{"formula": "magnesium wolframate", "sg": "C2/m", "xc": "r2SCAN+rVV10", "volume [Å³ per atom]": 12.5, "expt.": "MgWO4 (P2/c): volume 11.00 Å³/atom (diffraction)"}
{"formula": "hcp metallic silver", "sg": "P63/mmc", "case": "+0.5% biaxial strain in the (0001) plane", "xc": "GFN1-xTB (tight binding)", "lowest optical phonon at the zone centre (negative if imaginary) [cm⁻¹]": 68.07}
{"formula": "hcp elemental cadmium", "sg": "P63/mmc", "case": "at 4 GPa", "xc": "WC", "remark": "doubtful: the cell's symmetry or starting geometry may have kept it from a lower structure", "density of states within about 0.2 eV of the Fermi level [states/eV per atom]": 0.330, "mean Fermi velocity [10⁵ m/s]": 11.31}
{"formula": "rhombohedral lead zirconium oxide", "sg": "R3m", "xc": "r2SCAN", "electronic permittivity": 5.42, "lowest optical vibration at Γ [cm⁻¹]": 85, "highest vibration at Γ, with the longitudinal shift [cm⁻¹]": 677, "mean frequency of the polar vibrations [cm⁻¹]": 110, "expt.": "PbZrO3 (Pbam): electronic permittivity 4.8"}
{"formula": "antifluorite potassium chloroplatinate", "xc": "HSE06@PBE", "calculated smallest direct gap [eV]": 3.119}
{"formula": "1T-tantalum disulphide", "xc": "r2SCAN+D3(BJ)", "volume [Å³ per atom]": 19.4, "expt.": "TaS2 (Fmm2): volume 35.06 Å³/atom (diffraction)"}
{"formula": "(11-20) LiFeSSe surface", "sg": "P3m1", "case": "8.8 Å film", "xc": "LDA", "remark": "doubtful", "work function [eV]": 4.42}
{"formula": "cubic boron monoarsenide", "xc": "PET-MAD-S 1.6 (machine-learned potential)", "mean lattice thermal conductivity at 300 K [W/(m K)]": 1242, "mean lattice thermal conductivity at 300 K with a single isotope of each element [W/(m K)]": 1424, "expt.": "thermal conductivity 1260 W/(m K) (zincblende, single crystal, 298 K, isotopically pure 10B, highest of many spots, time-domain thermoreflectance)"}
{"formula": "intermetallic FeCo2Ni2", "case": "(100)-oriented film, about 11 Å thick (on the ordered crystal's own axes), with Cu for the outermost Co", "xc": "PBEsol", "mean distance to the nearest neighbour [Å]": 2.428, "height between the outermost atoms [Å]": 9.838, "distance from a replaced site to the nearest atom of the rest of the film [Å]": 2.440}
{"formula": "KAuF4", "sg": "I4/mcm", "xc": "PET-OMAD-S (machine-learned potential)", "elastic constant C44 [GPa]": 11.53, "Poisson's ratio (Hill average)": 0.310, "longitudinal speed of sound in a polycrystal [km/s]": 2.657, "transverse speed of sound in a polycrystal [km/s]": 1.395, "elastic Debye temperature [K]": 179.8}
{"formula": "A15 Nb3Al", "sg": "Pm-3n", "xc": "r2SCAN", "volume [Å³ per atom]": 17.4}
{"formula": "Cs2AgBiF6 (cesium silver bismuth fluoride)", "sg": "Fm-3m", "case": "neutral silver antisite on the cesium site (Ag_Cs), 30-atom cell", "xc": "HSE06", "calculated widest gap near the Fermi level [eV]": 3.985, "calculated gap between filled and empty levels [eV]": 3.985}